{"compound": "LaNiAl", "space_group": "Pnma, no. 62", "method": "r2SCAN", "N(E_F) [per eV per atom]": 0.30}
{"compound": "BN", "space_group": "P-6m2, no. 187", "method": "r2SCAN+rVV10", "incompressibility [GPa]": 146, "lab value": "BN (zinc blende, F-43m): bulk modulus 400 GPa (Brillouin scattering)"}